Computed values

Ba$_{2}$Zn$_{3}$Ag [R$\bar{3}$m, No. 166] / rev-vdW-DF2 / volume 26.0 Å^3/atom
La$_{2}$Se [Cmc2$_{1}$, No. 36] / DFT-r2SCAN / volume 34.9 Å^3/atom
tetradymite-type Sb$_{2}$SeTe$_{2}$ / r2SCAN+D3(BJ) / volume 30.9 Å^3/atom; vs measured: volume 30.32 Å³/atom (302 K, diffraction)
NbZn$_{2}$ [P6/mmm, No. 191] / AM05+SOC / volume 15.0 Å^3/atom; vs measured: NbZn2 (P63/mmc): volume 15.02 Å³/atom (diffraction)
La$_{3}$Pd$_{4}$Cu$_{4}$ [Immm, No. 71] / SevenNet-0 (machine-learned potential) / volume 19.8 Å^3/atom
Ru2GaGe [Fm-3m] / r2SCAN+rVV10 / volume 13.4 Å^3/atom
Sr$_{3}$YAg$_{4}$ [P4/mmm, No. 123] / DFT-r2SCAN / volume 28.0 Å^3/atom
Fe$_{2}$Pd$_{6}$B [Fm$\bar{3}$m, No. 225] / DFT-r2SCAN / volume 14.0 Å^3/atom